DFT results

crystal & symmetry & case & theory & result & experiment \\
\hline
1T-titanium disulphide & - & +1% biaxial strain in the (0001) plane & DFT-r2SCAN & calculated minimum direct band gap 0.720 eV & - \\
AuKS$_{2}$ & C2/m & - & r2SCAN+rVV10 with independent particles and HSE06's gap, at long wavelengths & long-wavelength birefringence in the independent-particle approximation 1.033; n(0) (IPA) 2.40 & - \\
elemental lithium & Fm$\bar{3}$m & - & DFT-PBEsol & maximum zone-centre vibrational frequency of the computational cell 351.4 cm^-1; ν$_{H}$ 0.319 & Li (Im-3m): Poisson's ratio 0.381 (acoustic pulse-echo) \\
rock-salt magnesium monosulfide & - & - & DFT-PBE & volume per atom 18.2 Å³ per atom & volume 17.61 Å³/atom (diffraction) \\
strontium monotelluride & P6$_{3}$/mmc & - & DFT-PBE & mass density 4.68 g cm⁻³; energy of cohesion 3.74 eV atom⁻¹ & SrTe (Fm-3m): cohesive energy 3.42 eV per atom (heats of formation); SrTe (rock-salt, Fm-3m): density 4.83 g/cm³ \\
SnSe, doped with 10^20.3 cm⁻³ Na, grown at 700 °C with anion share 1 & - & - & HSE (33% exact exchange) defect energies in mass action & log10 p (cm^-3) 20.30; common logarithm of the compensating charge per cubic centimetre 18; dopant supersaturation 0.0858 eV & - \\
CaSiB$_{2}$O$_{6}$ & P1 & - & DFT-PBE & net magnetic moment μ 0.00 Bohr magnetons per atom & - \\
Cs2LiCo(CN)6 & Fm-3m & no spin & r2SCAN+rVV10 & bulk elastic modulus 32 GPa & - \\
ordered InSe$_{0.5}$S$_{0.5}$ & P$\bar{3}$m1 & free-standing 2D crystal, 4 layers & vdW-DF-cx & calculated minimum direct band gap 0.831 eV & - \\
thallium bismuth diselenide & R$\bar{3}$m & - & PET-OMAD-S (machine-learned potential) & volume per atom 28.6 Å³ per atom & - \\
Hf2ZrTiN4 & I4/mmm & - & DFT-PBEsol & average DOS within approximately ±0.2 eV of the Fermi level 0.356 states/eV per atom; polycrystalline shear modulus in the Voigt-Reuss-Hill approximation 169.7 GPa; VRH Young's modulus 423.7 GPa; elastic tensor component C$_{11}$ 610.7 GPa; elastic tensor component C$_{12}$ 116.6 GPa; elastic tensor component C$_{13}$ 114.8 GPa & - \\
Rb$_{2}$Br$_{3}$ClF$_{2}$ & P4mm & - & DFT-r2SCAN & mass density 3.43 g cm⁻³; ΔE vs. competing phases 11 meV per atom; energy of cohesion 2.57 eV atom⁻¹ & - \\
PtCu3 & Pm-3m & +1.2% uniaxial strain along [001] & RPBE & average DOS within approximately ±0.2 eV of the Fermi level 0.393 states/eV per atom; mean Fermi speed 5.780 10⁵ m/s; strain energy per atom 0.540 meV per atom; uniaxial stress (tension positive) 0.975 GPa & - \\
lithium beryllium phosphate & I$\bar{4}$ & - & DFT-r2SCAN & mass density 2.67 g cm⁻³; energy of cohesion 5.55 eV atom⁻¹ & - \\
Ac$_{3}$O$_{4}$Br & Cm & - & DFT-r2SCAN & ε(0) 16.8 & - \\
InTl$_{2}$NaF$_{6}$ & Fm$\bar{3}$m & - & DFT-r2SCAN & mass density 6.78 g cm⁻³; energy of cohesion 3.84 eV atom⁻¹ & - \\